| Formula | Space group | System | measured | Functional | Remark | Result |
|---|---|---|---|---|---|---|
| AuAlTe (gold aluminum telluride) | No. 12 | - | - | HSE06 with spin–orbit coupling | - | intrinsic conductivity per relaxation time σ/τ at 300 K along the least conductive axis 33 ×10¹⁸ per Ω m s; intrinsic conductivity per relaxation time σ/τ at 600 K along the least conductive axis 34 ×10¹⁸ per Ω m s; intrinsic conductivity per relaxation time σ/τ at 900 K along the least conductive axis 37 ×10¹⁸ per Ω m s |
| MgPd2Ag | P4/mmm | - | - | r2SCAN | - | bare Drude plasma energy 6.30 eV; smallest principal value of unscreened ħω_p 5.99 eV; plasmonic figure of merit −ε′/ε″ at 633 nm 0.24; α_s (opaque sample) 37 %; luminous transmittance of a 10 nm thick film 26 %; spectral width of the indefinite-permittivity range 0.00 eV |
| clinopyroxene MgGeO3 | No. 15 | - | - | r2SCAN | - | percent a-axis strain at 1% volumetric strain 0.36; relative change in lattice constant b (%) for a volume expansion of 1% 0.42; percent c-axis strain at 1% volumetric strain 0.28 |
| Sn2Be2AsP3 | No. 5 | temperature: 300, mass of: As, mass: 31.0 | - | Boltzmann equation in r²SCAN+rVV10, with As's mass set to 31 | - | relative coherence contribution to the lattice thermal conductivity at 300 K (BTE, r2SCAN, one element's mass changed) 0.00 %; r2SCAN BTE 4ph share of heat-carrying phonon scattering at T = 300 K with mass substitution on one element 6.0 %; κ-weighted median phonon MFP at 300 K with mass substitution on one element (Boltzmann transport, r2SCAN meta-GGA) 395.9 nm; lattice thermal conductivity along the a axis at 300 K from the Boltzmann transport equation in r2SCAN with the atomic mass of one element changed 29.22 W m⁻¹ K⁻¹; phonon thermal conductivity along the b axis at T = 300 K from r²SCAN Boltzmann transport calculations with the mass of one atomic species modified 31.16 W m⁻¹ K⁻¹; κ_L along c at 300 K (r2SCAN BTE, mass of one atomic species changed) 30.23 W m⁻¹ K⁻¹ |
| A-site-ordered spinel Cr4FeLiO8 | - | - | - | r²SCAN+U | without LO-TO splitting | highest phonon wavenumber at q = 0 (without LO–TO splitting) 683 cm-1 |
| Tb3CuSnS7 (terbium copper tin sulfide) | No. 173 | Sn monovacancy | - | HSE06 | 4f levels left out | (−2/−4) CTL above the VBM 1.87 eV; (−2/−4) CTL below the CBM 0.69 eV |
| PaHCl | No. 166 | - | - | r²SCAN+rVV10 | - | Pa atomic magnetic moment μ(Pa) 0.53 Bohr magnetons |
| V3O5 | C2/c | - | V3O5 (low-temperature phase, P2/c): density 4.72 g/cm³ (298 K, calculated from X-ray cell) | r²SCAN+U | - | ρ_calc 3.99 g/cc; E_hull (compound itself excluded from the hull) 106 meV/atom |
| amorphous Hf48Y25La18Al9 oxide | - | - | - | r²SCAN+rVV10 | a learned potential made the glass | volumetric mass density 7.390 g/cc; elastic modulus 121.546 GPa; average number of nearest neighbors per cation 6.359; average bond length d_avg 2.214 Å; per-atom formation energy -3.737 eV per atom |
| Fe-Pd-Bi compound Fe4Pd15Bi | No. 123 | - | - | r2SCAN | - | ρ × λ (worst axis) 35.2 ×10⁻¹⁶ Ω m²; transport spin polarization P_t 64 % |
| Ca-Y-Pd compound Ca2Y2Pd3 | No. 166 | - | - | r2SCAN | - | ρ × λ (worst axis) 20.9 ×10⁻¹⁶ Ω m² |
| Al-Sn-Cu compound AlSnCu | No. 46 | - | - | WC | - | isotropic aggregate V_S 2.257 km s⁻¹; θ_D from the mean sound velocity 291.2 K |
| Lu7Te | Cmcm | - | - | r2SCAN | - | 400–700 nm absorption cross section per volume of a sphere in water in the small-particle limit 18 μm²/μm³; 700–1350 nm absorption cross section per volume of a sphere in water in the small-particle limit 5.7 μm²/μm³ |
| Mg9Si5 (magnesium silicide) | No. 167 | - | - | HSE06 | - | theoretical band-gap energy 0.00 eV |
| BaHI | P4/nmm | - | - | r²SCAN+rVV10 | - | modulus of rigidity 18 GPa; Young's modulus E 44 GPa |
| InGaAs2(001) [zincblende (100)]/BiS2(10-1) junction | - | - | - | r²SCAN+rVV10 | - | minimum interfacial distance 2.33 Å |
| BaMoO4(001)/FeS2(100) junction | - | - | - | r²SCAN+rVV10 | - | interface separation energy 1.16 J/m²; minimum interfacial distance 2.08 Å; interfacial dipole -1.14 eV |
| Li6HoB3O9 | No. 14 | substitutional N on the O site, site 4e at 0.35 0.69 0.16 | - | r²SCAN with HSE06 band edges | - | ZPL energy for electron capture by the 0 charge state 4.10 eV; relaxation energy E_rel (electron capture, initial charge 0) 1.47 eV; mean phonon energy ħω for electron capture at q = 0 82 meV; lower bound on the electron–phonon coupling strength (Huang–Rhys S) for electron capture at defect charge 0 17.9; configuration-coordinate crossing-point barrier for electron capture by the 0 charge state 1.17 eV; PL band maximum ħω_max for radiative capture of a CBM electron in charge state 0 2.63 eV |
| Zr4CN | No. 65 | - | - | MS1 | - | density of electronic states g(E) within roughly 0.2 eV on either side of the Fermi level 0.598 states/eV per atom |
| Zr4AlN3 (zirconium aluminum nitride) | No. 221 | - | - | PBEsol | - | polycrystalline Poisson's ratio ν (Hill average) 0.262; speed of sound (longitudinal, polycrystalline) 7.074 km s⁻¹; isotropic aggregate V_S 4.016 km s⁻¹; θ_D from the mean sound velocity 554.5 K |
| SiC(100) (F-43m)/Sr3GeO(010) junction | - | - | - | r²SCAN+rVV10 | - | interface separation energy 2.33 J/m²; minimum interfacial distance 1.60 Å; interfacial dipole 3.40 eV |
| CaFeRhGe2 | I-4m2 | - | - | r²SCAN with spin–orbit coupling | - | magnetic anisotropy constant K 0.24 MJ/m³; magnetocrystalline anisotropy energy 0.13 meV per magnetic atom |
| Pd-Cu-Sn compound Pd2CuSn4 | No. 166 | - | - | HSE12 | - | minimum optical phonon frequency ω_min at the Γ point (imaginary modes negative) 51.52 cm-1 |
| Sc5SiS4 | No. 87 | - | - | r2SCAN | - | root-mean-square displacement of scandium along the c axis at 298 K 0.083 Å; Sc RMS displacement ⊥ c at 298 K 0.082 Å; root-mean-square displacement of silicon along the c axis at 298 K 0.071 Å; Si RMS displacement ⊥ c at 298 K 0.072 Å; root-mean-square displacement of sulfur along the c axis at 298 K 0.075 Å; S RMS displacement ⊥ c at 298 K 0.075 Å |
| Ag-Au-Zn compound AgAu5Zn6 | No. 65 | - | - | r2SCAN | - | enthalpy of formation -0.20 eV per atom |
| Rh3PdGe4 (rhodium palladium germanide) | No. 6 | - | - | r2SCAN | metallic, and in good metals electrons carry most of the heat | Pugh ratio (K/G) 2.22; compressional wave velocity 5.28 km s⁻¹; shear sound velocity 2.80 km s⁻¹; v_m 3.13 km s⁻¹; Debye temperature 375 K; minimum phonon thermal conductivity 0.98 W m⁻¹ K⁻¹ |
| Sc-Co-Ga compound ScCoGa5 | No. 123 | - | - | r2SCAN | - | ρ_calc 6.81 g/cc; E_hull (compound itself excluded from the hull) -22 meV/atom; cohesion energy 3.71 eV per atom; density of states at the Fermi level 0.29 per eV per atom |
| Cu2BiLaO2Se2 | No. 99 | self-trapped electron polaron | - | r2SCAN | no self-trapped carrier was found | self-trapping energy E_ST 0.00 eV |
| Zr-Ti-Co compound ZrTi5Co6 | No. 65 | - | - | r2SCAN | - | mean atomic volume 13.9 Å³/atom |
| Sr2MgH6 (strontium magnesium hydride) | No. 164 | - | a = 5.561, c = 4.171 Å (293 K, powder diffraction) | HSE06 | - | unit-cell parameter a 5.467 Å; c lattice constant 4.189 Å; ρ_calc 3.149 g/cc; average nearest-neighbour interatomic distance 2.081 Å |
| ZnIn5Se8 | F-43m | - | - | r²SCAN+rVV10 | - | per-atom electron population of the occupied Zn(3d) states 10; centroid of the occupied Zn 3d PDOS (E_F = 0) -8.23 eV; per-atom electron population of the occupied In(5s) states 1.1; centroid of the occupied In 5s PDOS (E_F = 0) -7.06 eV; per-atom electron population of the occupied In(5p) states 1.6; per-atom electron population of the occupied Se(4p) states 4.6 |
| LaFe2Ga2C | P4/mmm | - | - | r2SCAN | - | C11 223 GPa; C12 73.9 GPa; C13 66.5 GPa; C33 194 GPa; C44 88.8 GPa; C66 83.7 GPa |